{"formula": "MgCd2Te3", "sg": "Cc, no. 9", "case": "Pm dopant on a Cd site (Pm_Cd), site 4a at 0.0 0.25 0.5, in the growth that favours it most", "xc": "r²SCAN+rVV10 with HSE06 band edges", "ΔEf(q = +1) with the Fermi energy at the VBM [eV]": 0.10, "ΔEf(q = 0) with the Fermi energy at the VBM [eV]": 2.23, "ΔEf(q = -1) with the Fermi energy at the VBM [eV]": 4.41}
{"formula": "BaCu2SnS4", "sg": "P3121, no. 152", "xc": "r2SCAN", "magnitude of e²qQ/h at the Cu site [MHz]": 8.34, "Cu NQR frequency ν_NQR (highest line) [MHz]": 4.35, "principal EFG component Vzz at the Sn site [×10²¹ V/m²]": 5.67, "asymmetry parameter of the electric field gradient at Sn": 0.19}
{"formula": "Zr2Cr2Si2C", "sg": "C2/m, no. 12", "xc": "r2SCAN", "ρλ figure of merit along the worst transport axis [×10⁻¹⁶ Ω m²]": 35.5}
{"formula": "Cu6GaSi", "sg": "P-6m2, no. 187", "xc": "r2SCAN", "modulus of rigidity [GPa]": 56.6, "elastic modulus (E) [GPa]": 151, "Poisson's ratio (μ)": 0.34, "crystal density [g cm⁻³]": 8.37, "bulk modulus (K) [GPa]": 156, "AU": 0.13}
{"formula": "Sc2Co2Sn", "sg": "C2/c, no. 15", "xc": "r2SCAN", "orbital-resolved DOS at EF for Sc 3d (eV⁻¹ per Sc atom)": 0.41, "orbital-resolved DOS at EF for Co 3d (eV⁻¹ per Co atom)": 0.44, "orbital-resolved DOS at EF for Sn 5s (eV⁻¹ per Sn atom)": 0.014, "orbital-resolved DOS at EF for Sn 5p (eV⁻¹ per Sn atom)": 0.25}
{"formula": "Y2Co3Ge5", "sg": "Ibam, no. 72", "xc": "r2SCAN", "Y 4d orbital occupancy per atom": 2.2, "mean energy of the filled yttrium 4d states measured from the Fermi level [eV]": -2.97, "Co 3d orbital occupancy per atom": 8.0, "mean energy of the filled cobalt 3d states measured from the Fermi level [eV]": -1.73, "Ge 4s orbital occupancy per atom": 1.4, "mean energy of the filled germanium 4s states measured from the Fermi level [eV]": -9.05}
{"formula": "ScGaAl2N4", "sg": "P-42m", "case": "-4.5% uniaxial strain along [001], other dimensions held", "xc": "DD-r²SCANH", "computed bandgap energy [eV]": 4.91}
{"formula": "MgZn2Al3", "sg": "Cmmm, no. 65", "xc": "PBEsol", "average DOS within approximately ±0.2 eV of the Fermi level [states/eV per atom]": 0.361, "GH [GPa]": 32.82, "Hill-averaged Young's modulus [GPa]": 85.62, "νH": 0.305, "vL (polycrystal) [km/s]": 5.409, "isotropic aggregate VS [km/s]": 2.867}
{"formula": "Zr2NiSn", "sg": "P21/m", "xc": "r2SCAN", "Im ε_inter at ħω = 3 eV": 13, "Im ε_inter at ħω = 5 eV": 9.9}
{"formula": "Li6NBr3", "sg": "Ibca, no. 73", "xc": "r2SCAN", "N 2p orbital occupancy per atom": 5.0, "occupied N 2p band centre relative to the VBM [eV]": -0.17, "Br 4p orbital occupancy per atom": 5.7, "occupied Br 4p band centre relative to the VBM [eV]": -3.51}
{"formula": "GeSb4Se7", "sg": "P-3m1, no. 164", "xc": "r²SCAN+rVV10", "E above hull [meV per atom]": 25, "atomisation energy per atom [eV atom⁻¹]": 3.10, "crystal density [g cm⁻³]": 5.85, "E_form (SOC) [eV atom⁻¹]": -0.248}
{"formula": "V2Ni3Pd3", "sg": "Pmmm, no. 47", "case": "1 + 1 superlattice", "xc": "BEEF-vdW", "computed bandgap energy [eV]": 0.00}
{"formula": "Li4HgS3", "sg": "C2/m, no. 12", "xc": "HSEsol", "formation energy from the elements [eV atom⁻¹]": -1.14}
{"formula": "K2Ca3Si3O10", "sg": "C2/c, no. 15", "xc": "r2SCAN", "elastic modulus c46 [GPa]": -12.2}
{"formula": "ZnGeN2", "sg": "I-42d", "case": "(110) surface, 8.0 Å film", "experimental value": "bulk ZnGeN2 (Pna21): band gap 3.2 eV (powder, diffuse reflectance at room temperature)", "xc": "HSEsol", "computed minimum direct band gap [eV]": 2.647}
{"formula": "NiCoSb2S2", "sg": "P21", "xc": "HSE06", "computed single-spin-channel band gap [eV]": 1.86}